{"formula": "VIrP", "sg": "Pnma, #62", "xc": "hybrid DFT (HSE06)", "computed smallest direct gap [eV]": 0.82}
{"formula": "NaCaVO4", "sg": "Cmcm, #63", "xc": "hybrid DFT (HSE06)", "computed smallest direct gap [eV]": 5.34, "bandgap calculated with spin–orbit coupling (SOC) [eV]": 5.31}
{"formula": "BaSr3HfTiO8", "sg": "Amm2", "xc": "hybrid DFT (HSE06)", "computed smallest direct gap [eV]": 4.13, "bandgap calculated with spin–orbit coupling (SOC) [eV]": 4.11}
{"formula": "Cu3Co2ScO6", "sg": "P63/mcm", "xc": "r2SCAN+U", "computed smallest direct gap [eV]": 1.89}
{"formula": "MgGa2O4 (magnesium gallate)", "sg": "R3m, #160", "xc": "hybrid DFT (HSE06)", "computed smallest direct gap [eV]": 4.36, "bandgap calculated with spin–orbit coupling (SOC) [eV]": 4.36}
{"formula": "FeTi2O5", "sg": "Cmcm", "xc": "hybrid DFT (HSE06)", "computed smallest direct gap [eV]": 2.00}
{"formula": "2H-LiTaS2", "xc": "hybrid DFT (HSE06)", "computed smallest direct gap [eV]": 2.15}
{"formula": "NaLi2In3Se3S3", "sg": "I212121, #24", "xc": "r2SCAN+rVV10", "computed smallest direct gap [eV]": 2.32}
{"formula": "Cs3Ac(AsO4)2", "sg": "P-3m1, #164", "xc": "hybrid DFT (HSE06)", "computed smallest direct gap [eV]": 5.63, "bandgap calculated with spin–orbit coupling (SOC) [eV]": 5.57, "computed minimum vertical band gap in the presence of SOC [eV]": 5.57}
{"formula": "In2SiTe", "sg": "I-42d", "xc": "GW (G0W0@r2SCAN)", "computed smallest direct gap [eV]": 1.16, "QP weight at the VBM": 0.76, "quasiparticle renormalization factor Z at the CBM": 0.77, "bandgap calculated with spin–orbit coupling (SOC) [eV]": 1.03, "computed minimum vertical band gap in the presence of SOC [eV]": 1.03}
{"formula": "CaH2Cl6", "sg": "C2/c, #15", "xc": "hybrid DFT (HSE06)", "computed smallest direct gap [eV]": 4.68, "bandgap calculated with spin–orbit coupling (SOC) [eV]": 4.65}
{"formula": "Mn6GePo4", "sg": "P4/nmm, #129", "xc": "hybrid DFT (HSE06)", "computed smallest direct gap [eV]": 0.83}
{"formula": "K3Pm2DyS6", "sg": "C2/m", "xc": "hybrid DFT (HSE06)", "remark": "4f levels left out", "computed smallest direct gap [eV]": 3.52}
{"formula": "CsLiSe", "sg": "P4/nmm", "xc": "hybrid DFT (HSE06)", "computed smallest direct gap [eV]": 3.28, "bandgap calculated with spin–orbit coupling (SOC) [eV]": 3.14, "computed minimum vertical band gap in the presence of SOC [eV]": 3.14}
{"formula": "AgCuF4", "sg": "P21/c, #14", "xc": "hybrid DFT (HSE06)", "computed smallest direct gap [eV]": 2.27}
{"formula": "Li4HfTiO6", "sg": "C2, #5", "xc": "hybrid DFT (HSE06)", "computed smallest direct gap [eV]": 5.15, "bandgap calculated with spin–orbit coupling (SOC) [eV]": 5.07, "computed minimum vertical band gap in the presence of SOC [eV]": 5.14}
{"formula": "Rb2Sn2Ge2O7", "sg": "P-3m1", "xc": "hybrid DFT (HSE06)", "computed smallest direct gap [eV]": 4.10, "bandgap calculated with spin–orbit coupling (SOC) [eV]": 3.48, "computed minimum vertical band gap in the presence of SOC [eV]": 4.10}
{"formula": "PrEr3S6", "sg": "P21/m, #11", "xc": "hybrid DFT (HSE06)", "remark": "4f levels left out", "computed smallest direct gap [eV]": 1.78}
{"formula": "pyrochlore calcium pyrotantalate", "xc": "hybrid DFT (HSE06)", "computed smallest direct gap [eV]": 3.79, "bandgap calculated with spin–orbit coupling (SOC) [eV]": 3.75, "computed minimum vertical band gap in the presence of SOC [eV]": 3.75}
{"formula": "Gd2PuO6", "sg": "Immm, #71", "xc": "hybrid DFT (HSE06)", "computed smallest direct gap [eV]": 1.56}
{"formula": "SrEuI2F2", "sg": "P4mm, #99", "xc": "r2SCAN+rVV10", "computed smallest direct gap [eV]": 1.55, "bandgap calculated with spin–orbit coupling (SOC) [eV]": 1.23}
{"formula": "Pb2MnTeO6", "sg": "Fm-3m, #225", "xc": "r2SCAN+U", "computed smallest direct gap [eV]": 1.64, "bandgap calculated with spin–orbit coupling (SOC) [eV]": 1.42}
{"formula": "half-Heusler TbPdBi", "xc": "hybrid DFT (HSE06)", "remark": "4f levels left out", "computed smallest direct gap [eV]": 0.44}
{"formula": "hexagonal cadmium telluride", "xc": "hybrid DFT (HSE06)", "computed smallest direct gap [eV]": 1.61, "bandgap calculated with spin–orbit coupling (SOC) [eV]": 1.31, "computed minimum vertical band gap in the presence of SOC [eV]": 1.31, "expt.": "CdTe (P63mc): band gap = 1.47 eV (film, UV-Vis absorption)"}
{"formula": "SmYS2Cl2", "sg": "Pmm2, #25", "xc": "r2SCAN+rVV10", "remark": "4f levels left out", "computed smallest direct gap [eV]": 3.12}
{"formula": "Ra2IBrF2", "sg": "P4mm, #99", "xc": "hybrid DFT (HSE06)", "computed smallest direct gap [eV]": 5.63, "bandgap calculated with spin–orbit coupling (SOC) [eV]": 5.26, "computed minimum vertical band gap in the presence of SOC [eV]": 5.26}
{"formula": "CoF3 (cobalt trifluoride)", "sg": "I4/mcm, #140", "xc": "hybrid DFT (HSE06)", "computed smallest direct gap [eV]": 4.16}
{"formula": "RbKLiAlF6", "sg": "Pnma, #62", "xc": "hybrid DFT (HSE06)", "computed smallest direct gap [eV]": 9.98, "bandgap calculated with spin–orbit coupling (SOC) [eV]": 9.98}
{"formula": "Ca3SbP", "sg": "Pmmn, #59", "xc": "hybrid DFT (HSE06)", "computed smallest direct gap [eV]": 1.29, "bandgap calculated with spin–orbit coupling (SOC) [eV]": 1.23, "computed minimum vertical band gap in the presence of SOC [eV]": 1.23}
{"formula": "Co5Mn3O16", "sg": "Cm, #8", "xc": "hybrid DFT (HSE06)", "computed smallest direct gap [eV]": 2.18}
{"formula": "K2Pt(NO2)4Cl2", "sg": "P21/c", "xc": "hybrid DFT (HSE06)", "computed smallest direct gap [eV]": 3.31, "bandgap calculated with spin–orbit coupling (SOC) [eV]": 3.35, "computed minimum vertical band gap in the presence of SOC [eV]": 3.35}
{"formula": "LiV(PO4)F", "sg": "P-1", "xc": "r2SCAN+U", "computed smallest direct gap [eV]": 1.51}